Calculated properties

When Ca$_{2}$MgAu$_{4}$Sn$_{3}$ [#115] is calculated with DFT (r2SCAN), the reflectivity at 450 nm is 52 %, the reflectivity at 550 nm is 49 %, the reflectivity at 633 nm is 55 % and the reflectivity at 650 nm is 54 %.
We ran hybrid DFT (HSE06) on CdN$_{6}$ [#5] (-1.2% uniaxial strain along [100]) and found that its calculated minimum direct band gap is 3.618 eV.
We ran hybrid DFT (HSE06) on the MgZn$_{7}$O$_{8}$ (010) surface [#8] (outermost layer Zn$_{4}$O$_{4}$, subsurface MgZn$_{3}$O$_{4}$, from the bulk band edges) and found that its conduction band minimum below the vacuum level is 4.3 eV.
We ran DFT (r2SCAN) on a neutral Mn vacancy in NbMnGe [P-62m] (Mn-rich) and found that its formation energy E$_{f}$ is 1.3 eV.
We ran r²SCAN+rVV10 on Cd$_{4}$GeSe$_{6}$ [#9] and found that its r2SCAN-BTE κ$_{l}$ ∥ a at room temperature is 0.85 W/m·K, its b-axis lattice thermal conductivity at room temperature from the Boltzmann transport equation with r2SCAN is 0.73 W/m·K, its κ$_{ph}$ ∥ c (300 K, BTE, r2SCAN) is 0.84 W/m·K, its mean free path above which phonons carry half of the heat at room temperature (Boltzmann transport, r²SCAN) is 60.3 nm, its average lattice thermal conductivity κ$_{L}$ at room temperature without isotope scattering (Boltzmann transport equation, r2SCAN) is 0.81 W/m·K and its four-phonon scattering fraction for heat-carrying modes at room temperature from the Boltzmann transport equation with r2SCAN is 23.1 %.
We ran DFT (r2SCAN) on LaTa$_{7}$O$_{19}$ [#188] and found that its maximum Pockels coefficient r$_{max}$ is 0.39 pm/V, its largest EO figure of merit n³r is 4.40 pm/V and its largest electro-optic n³r normalised to the permittivity along the field is 0.13 pm/V.
We ran DFT (r2SCAN) on CuGa$_{3}$As$_{2}$Te$_{2}$ [#115] (+1% biaxial strain in the (110) plane) and found that its elastic strain energy is 1.476 meV atom⁻¹ and its mean in-plane stress σ$_{∥}$ (positive = tensile) is 0.937 GPa.
We ran DFT (r2SCAN) on LaCoNiAs$_{2}$ [#129] and found that its crystal density is 8.05 g cm⁻³, its energy above the convex hull of competing phases is 39 meV atom⁻¹, its cohesive energy per atom is 4.64 eV per atom and its DOS at E$_{F}$ is 0.50 per eV per atom.
We ran DFT (r2SCAN) on zinc-blende GeSi [F-43m] and found that its ΔE$_{f}$ is 0.0 eV per atom.
We ran DFT (r2SCAN) on LaMo$_{2}$SbO$_{9}$ [#15] and found that its m*$_{DOS}$ (electrons) is 4.4 mₑ, its effective density of states in the conduction band at room temperature is 2.3e+20 per cm³, its energy distance from the lowest conduction band to the next is 0.00 eV, its effective mass of a hole (m*$_{h}$) is 9.5 mₑ, its DOS effective mass m*$_{DOS}$ (holes) is 5.7 mₑ and its N$_{V}$ (300 K) is 3.4e+20 per cm³.
We ran HSE06 + SOC on electrons in Cu9SbAs2S12 [I-42m] and found that its thermoelectric power at 600 K and a carrier density of 1e+18 cm⁻³ is -495 μV K⁻¹, its thermoelectric power at 600 K and a carrier density of 1e+19 cm⁻³ is -355 μV K⁻¹, its thermoelectric power at 600 K and a carrier density of 1e+20 cm⁻³ is -177 μV K⁻¹ and its thermoelectric power at 600 K and a carrier density of 1e+21 cm⁻³ is -63 μV K⁻¹.
We ran DFT-PBEsol on Hg$_{3}$Be$_{4}$S$_{3}$Te$_{4}$ [#160] and found that its average volume per atom is 23 Å3/atom.
We ran r²SCAN+U on Y$_{2}$CuGe$_{4}$O$_{12}$ [#2] (remark: the magnetic order is undecided) and found that its largest atom-resolved magnetic moment is 0.74 μB, its μ$_{0M}$ is 0.05 T and its FM stabilisation energy against the most favourable competing order is 0.0 meV per magnetic atom.
When InSbSe$_{3}$ [#156] is calculated with HSE06+D3, the calculated minimum direct band gap is 1.027 eV. In experiments on InSbSe3 (Pnma), the band gap is 0.92 eV (optical measurement).
When PS [#15] (at 3 GPa) is calculated with rVV10, the average volume per atom is 21 Å3/atom. Measurements on PS (C2/c) at ambient pressure find a volume of 23.57 Å³/atom (diffraction).
When La on Ca's site in CaBi2HfO6 [R3] is calculated with r²SCAN with HSE06 band edges, the (-/+) CTL above the VBM is 3.12 eV and the (-/+) CTL below the CBM is 1.17 eV.
We ran DFT (r2SCAN) on a random solid solution of Ag$_{1.5}$Cu$_{1.5}$PS$_{4}$ [#31] and found that its average Ag–S bond length is 2.53 Å and its average Cu–S bond length is 2.32 Å.
We ran r²SCAN+rVV10 with HSE06 band edges on the triclinic Mg$_{2}$V$_{2}$O$_{7}$(001)/monoclinic Zn$_{2}$V$_{2}$O$_{7}$(110) heterointerface and found that its valence band step from Zn$_{2}$V$_{2}$O$_{7}$ to Mg$_{2}$V$_{2}$O$_{7}$ is -0.121 eV and its conduction band step from Zn$_{2}$V$_{2}$O$_{7}$ to Mg$_{2}$V$_{2}$O$_{7}$ is 0.650 eV.
When S₄Sr₂U [Pbam] is calculated with r²SCAN+rVV10, the magnetic moment per atom is 0.3 μB per atom.
We ran r²SCAN+rVV10 with HSE06 band edges on the cubic CaO(100)/tetragonal CaZnF$_{4}$(001) heterointerface and found that its valence band step from CaZnF$_{4}$ to CaO is 4.24 eV and its conduction band step from CaZnF$_{4}$ to CaO is 1.72 eV.
When the TiRuSi (011) surface [#46] (outermost layer 2 Ru, subsurface 2 Si and Ti) is calculated with DFT (r2SCAN), the work function is 4.3 eV.
We ran r²SCAN+U on Li4Mn3OF11 [P1] and found that its crystal density is 3.50 g cm⁻³ and its energy above the convex hull of competing phases is 44 meV atom⁻¹.
When VMnB$_{4}$ [#191] is calculated with DFT (r2SCAN), the density of electronic states at ε$_{F}$ is 0.30 per eV per atom.
We ran r²SCAN shifted to the HSE06 gap on LiTlSiF$_{6}$ [#149] and found that its photon energy at which the direct absorption coefficient reaches 1 μm⁻¹ is 6.53 eV, its calculated excess of the optical onset over the energy gap is 0.21 eV, its photon energy at which the direct absorption coefficient reaches 10 μm⁻¹ is 6.56 eV, its direct absorption coefficient at 589 nm is 0.00 per μm and its limiting efficiency of a 0.5-micrometre-thick solar cell based on the direct absorption spectrum is 0.0 %.